Calculated properties

rock-salt caesium bromide (Fm-3m) | LDA | Poisson's ratio (Voigt–Reuss–Hill average): 0.329 | longitudinal wave velocity of the polycrystalline aggregate: 2.491 km/s | aggregate shear-wave velocity V_S: 1.259 km/s | elastic Debye temperature θ_D: 119.8 K; vs measured: CsBr (CsCl type, Pm-3m): longitudinal speed of sound 2.478 km/s (single crystal, 298 K, Hill average of single-crystal constants, ultrasonic pulse), transverse speed of sound 1.408 km/s (single crystal, 298 K, Hill average of single-crystal constants, ultrasonic pulse), Debye temperature 151 K (298 K); CsBr (cubic, Pm-3m): Poisson's ratio 0.26 (293 K, polycrystal average from single-crystal data)
Mn4AsBr5 (I-4) | r2SCAN+U+rVV10 | largest local moment: 4.42 Bohr magnetons | net magnetization: 0.00 T | magnetic energy difference ΔE = E_other − E_FM (lowest-energy other order): -27 meV per magnetic atom
α-elemental magnesium, (10-10)-plane biaxial strain: +1.5% | PBEsol | near-Fermi-level density of states (DOS, window half-width ≈ 0.2 eV): 0.424 states/eV per atom | Drude ħω_p (rms average over x, y and z): 7.799 eV | ⟨ρλ⟩ (orientational average): 9.387 10⁻¹⁶ Ω m² | mean in-plane stress σ_∥ (positive = tensile): 0.528 GPa
cubic aluminum monophosphide, (001)-plane biaxial strain: +2.4% | PBEsol | Voigt–Reuss–Hill shear modulus: 45.42 GPa | polycrystalline Young's modulus (Hill): 114.3 GPa | strain energy: 8.791 meV per atom | mean in-plane stress σ_∥ (positive = tensile): 2.812 GPa | Poisson's ratio (Voigt–Reuss–Hill average): 0.259
tantalum cobalt silicide (TaCo3Si2) (P6/mmm) | r²SCAN | mean atomic volume: 11.9 Å³ per atom
Cs2AlClF4 (I4/mcm) | r²SCAN | formation energy from the elements: -3.17 eV atom⁻¹
gallium aluminum arsenide (GaAlAs2) (P-4m2) | r2SCAN+rVV10 | magnetic moment: 0.00 μ_B/atom
Ba2LaCuTiO7 (I4mm) | r²SCAN | formation energy from the elements: -2.84 eV atom⁻¹
cadmium mercury sulfide (Cd2HgS3) (P3m1) | PET-OMAD-S (machine-learned potential) | mean atomic volume: 24.9 Å³ per atom
caesium hexafluoronickelate(IV) (Fm-3m) | LDA | theoretical band-gap energy: 1.60 eV
rubidium rhodium arsenide (RbRhAs) (P4/nmm) | r2SCAN+rVV10 | magnetic moment: 0.00 μ_B/atom
HfZrS4 (C2/m), sheet, 2 layers | PBE+D3(BJ) | cleavage energy E_cl: 0.42 J/m²
YPd2Si2 (I4/mmm) | PBEsol | mean atomic volume: 16.6 Å³ per atom
scandium iridium hydride (ScIrH3) (Cmcm) | r²SCAN | phonon-limited resistivity at 300 K along the most conductive direction (r2SCAN): 4.11 uOhm cm | resistivity anisotropy ρ_max/ρ_min (r2SCAN): 49.14 | phonon-limited resistivity at 77 K from the Ziman formula (r2SCAN): 1.50 uOhm cm | phonon-limited (1/ρ)(dρ/dT) at T = 300 K from r2SCAN: 0.479 % per K | r2SCAN Drude scattering time τ at 300 K: 24.1 fs | ħω_p (r²SCAN): 4.16 eV
CaF2-type nickel disilicide, +3% [001]/[110] shear strain | PBEsol | resistivity ρ at 300 K: 11.4 uOhm cm; vs measured: unstrained NiSi2 (Fm-3m): resistivity 50 μΩ cm
TaTeS (P3m1) | r2SCAN+rVV10 | mean atomic volume: 23.1 Å³ per atom
Co2PtNi2 (R3m) | PBE | magnetic moment: 0.98 μ_B/atom
rhombohedral tetraaluminium tricarbide | PET-OMat-S (machine-learned potential) | frequency of the lowest Γ-point optical mode (negative values denote imaginary frequencies): 160.5 cm^-1 | orientation-averaged phonon thermal conductivity at 300 K: 22.43 W m-1 K-1 | lattice thermal conductivity perpendicular to the c axis at 300 K: 23.73 W m-1 K-1 | lattice thermal conductivity κ_L along c at 300 K: 19.83 W m-1 K-1 | average lattice thermal conductivity of the isotopically pure crystal at 300 K: 22.48 W m-1 K-1
dysprosium nickel antimonide (DyNi2Sb2) (P4/nmm) | r²SCAN | crystallographic density D_x: 9.10 g/cm^3 | energy relative to competing phases: 113 meV per atom | density of states at the Fermi energy: 0.39 per eV per atom
ScBrF2 (P4/mmm) | r²SCAN | clamped-ion dielectric permittivity ε(∞): 2.93 | lowest optic-mode frequency ω_opt,min: 53 cm^-1 | frequency of the highest optical mode at the Γ point (LO–TO splitting included): 610 cm^-1 | largest principal refractive index: 1.94 | maximum principal value of the scandium Born effective charge tensor: 5.07 e
PbTiO3 (I4/mcm) | PBEsol | highest Gamma-point phonon wavenumber of the calculated cell: 788.6 cm^-1
Li2BeZnAs2 (P-4m2) | r²SCAN | formation energy from the elements: -0.53 eV atom⁻¹
Nb-W compound NbW3 (P4/mmm) | PBEsol | resistivity ρ at 300 K: 3.9 uOhm cm
boron nitride (Fmm2) | PBE+rVV10L | mean atomic volume: 9.4 Å³ per atom; vs measured: BN (F-43m): volume 5.91 Å³/atom (diffraction)